compound; space group; expt.; theory; remark; phonon-limited resistivity at 300 K [μΩ cm]
MgPdAg2; P4/mmm; -; PBEsol; -; 3.8
tantalum phosphide; P-6m2; TaP (I41md): resistivity = 77.98 μΩ cm (single crystal, in the basal plane, 300 K, dc transport in a PPMS); PBEsol; doubtful; 18.2